DFT results

## melt-quenched amorphous ZrIrTa (atomic ratio Zr:Ir:Ta = 57:26:17)
r2SCAN results
remark: a learned potential made the glass
resistivity ρ at room temperature (Kubo-Greenwood): 162 micro-ohm cm

## Sr4InBi8 (space group Pmm2)
r2SCAN+rVV10 results
band center ε_6p − EF of occupied Bi states: -2.45 eV

## BiSnRb(10-10) slab (space group P6_3mc)
r2SCAN results
surface energy per unit area: 0.35 J/m²

## SnCd3SF6 (space group R3m)
r2SCAN+rVV10 results
theoretical smallest direct gap: 1.97 eV

## Au2Cu5Pd (space group I4/mmm)
r2SCAN results
real relative permittivity (n² − k²) at 633 nm: -12
imaginary part of the dielectric function at 633 nm: 14

## PtCeSi (space group I4_1md)
r2SCAN results
Ce 5d partial density of states at the Fermi level per eV per Ce atom: 0.61
Ce 4f partial density of states at the Fermi level per eV per Ce atom: 1.52
Pt 5d partial density of states at the Fermi level per eV per Pt atom: 0.24
Si 3p partial density of states at the Fermi level per eV per Si atom: 0.50

## ilmenite nickel titanate (space group R-3), Ti-site Mo, dopant: Mo, 12.5%
PBEsol results
remark: not the ground state
total spin magnetic moment of the cell: 14 μ_B
largest local magnetic moment (spin contribution): 1.492 μ_B

## rhombohedral BaTiO3(11-20)/tetragonal Ba2ZrO4(001) heterojunction
r2SCAN+rVV10 with HSE06 band edges results
valence band offset (BaTiO3 relative to Ba2ZrO4): -1.24 eV
conduction band offset (BaTiO3 relative to Ba2ZrO4): -2.19 eV

## Os3AlSi2 (space group P4/mmm)
r2SCAN results
CIELAB lightness: 58
CIELAB a*: -7
CIELAB b*: -15
CIE 1976 a,b chroma: 17

## CuBi2CaBa2F14 (space group C2/c)
HSE06 results
theoretical smallest direct gap: 4.61 eV
theoretical band gap with SOC: 4.60 eV

## C6H8N2O (space group P2_1/c)
r2SCAN+rVV10 results
N 2p orbital occupancy per atom: 3.4
barycentre of the filled part of the N 2p band referenced to the valence band edge Ev: -5.04 eV

## Hf3K2Se6(130) slab (space group C2/m)
r2SCAN results
surface energy per unit area: 0.40 J/m²

## VCr2CeO6 (space group R3)
r2SCAN+U shifted to the HSE06 gap results
theoretical offset of the absorption onset above the band gap: 0.02 eV
direct absorption onset at α = 10 μm⁻¹: 2.32 eV
absorption coefficient at 589 nm from direct transitions: 0.00 per μm
ideal solar cell efficiency for a 0.5 μm thick absorber with direct absorption only: 6.1 %

## chalcopyrite zinc tin arsenide, As-site S, 1-in-16 replacement
BLYP results
theoretical highest occupied to lowest unoccupied eigenvalue gap: 0.000 eV

## V3GaAl (space group C2/m)
r2SCAN results
(ρλ)_max (worst transport axis): 54.5 ×10⁻¹⁶ Ω m²

## AlTi2N(10-14) slab (space group R-3m), Ti termination above AlN
r2SCAN results
perpendicular relaxation of the outermost titanium atoms away from the slab's central plane: -0.08 Å

## ordered Sn0.375Ge0.625 (space group Pmn2_1)
r2SCAN results
formation enthalpy: 0.05 eV per atom

## SrBaSiS4 (space group P2_1/m), T/K = 300
r2SCAN+rVV10 results
κph ∥ a: 0.53 W/m·K
lattice thermal conductivity along the b axis: 0.72 W/m·K
κ_lat (c axis): 0.82 W/m·K

## TiScCuS4 (space group Imma)
r2SCAN with spin–orbit coupling results
remark: The undoped crystal's own electrons and holes change the coefficient by 10 μV/K or more up to 10²⁰ per cm³ at 300 K, up to 10²⁰ at 600 K and up to 10²⁰ at 900 K, and the second set's often at heavier doping and lower temperature too. Those values hang on the overlap, and on giving electrons and holes the same relaxation time. r2SCAN can close a real gap. HSE06 gives these bands a gap of 0.34 eV
Seebeck coefficient at zero doping and 300 K with 1/τ(E) ∝ DOS(E): 8 uV/K
Seebeck coefficient at zero doping and 600 K with 1/τ(E) ∝ DOS(E): 13 uV/K
Seebeck coefficient at zero doping and 900 K with 1/τ(E) ∝ DOS(E): 21 uV/K

## V2ScCsO7 (space group C2)
HSE06 results
theoretical band-gap energy: 5.05 eV

## PdNi2F8 (space group C2/m), T/K = 600
r2SCAN+U results
median phonon MFP for thermal transport: 13 nm
median heat-carrier speed: 2.6 km s⁻¹
κ-weighted median phonon relaxation time: 4.3 ps

## Ag3Rh2NpS6 (space group C2/m)
r2SCAN results
hole effective mass at 5 degrees from the direction perpendicular to the bc plane: 0.95 mₑ
hole mass along the b-axis: 0.97 mₑ
hole effective mass at 5° from the c axis: 2.3 mₑ

## Al5Pt4Sr2 (space group Fmmm)
r2SCAN results
real relative permittivity (n² − k²) at 633 nm: -4.4
imaginary part of the dielectric function at 633 nm: 16

## Mg9Ge5 (space group R-3)
r2SCAN results
Ge 4s orbital occupancy per atom: 1.7
barycentre of the filled part of the Ge 4s band referenced to the valence band edge Ev: -8.55 eV
Ge 4p orbital occupancy per atom: 4.3
barycentre of the filled part of the Ge 4p band referenced to the valence band edge Ev: -2.55 eV

## Cs2Po (space group Fm-3m)
r2SCAN+rVV10 results
highest lattice vibrational frequency: 82 1/cm
highest LO phonon frequency at Γ: 82 1/cm
phonon band center: 48 1/cm
equivalent Debye temperature for the first phonon frequency moment: 92 K
largest phonon band gap: 0 1/cm
vibrational energy at 0 K: 9.0 meV/atom

## NaRbTeF6 (space group P312)
r2SCAN results
Bader volume averaged over Rb sites: 28.0 Å3
Bader volume averaged over Na sites: 8.3 Å3
Bader volume averaged over Te sites: 13.5 Å3
Bader volume averaged over F sites: 18.6 Å3

## NiAs-type cobalt monoantimonide
LDA results
average volume per atom: 15.7 Å³/atom
experiment: volume 17.03 Å³/atom (diffraction)

## CoTaSi (space group P2_1/m)
r2SCAN results
Bader volume averaged over Ta sites: 13.4 Å3
Bader volume averaged over Co sites: 12.1 Å3
Bader volume averaged over Si sites: 13.7 Å3

## Ti3Pt4Sb4 (space group I-42m)
r2SCAN results
B/G ratio: 2.65
longitudinal sound velocity: 4.48 km s⁻¹
shear wave velocity: 2.24 km s⁻¹
mean acoustic wave velocity: 2.52 km s⁻¹
Debye temperature θD: 270 K
theoretical minimum κL: 0.65 W/m·K

## tetragonal AuI(001) with a cubic MgS(100) overlayer
r2SCAN+rVV10 results
ideal work of separation: 0.238 J/m²
closest atomic contact across the interface: 3.55 Å
dipole-induced potential shift at the interface: -0.0238 eV

## BiTa2K3O9 (space group P-3m1), Ta-site Zr, 1-in-4 replacement
optB88-vdW results
remark: doubtful
total spin magnetic moment of the cell: 0.208 μ_B
largest local magnetic moment (spin contribution): 0.027 μ_B

## OsCl4 (osmium tetrachloride) (space group Cmmm)
r2SCAN+rVV10 results
maximum integrated spin magnetization within an atomic sphere: 1.05 μ_B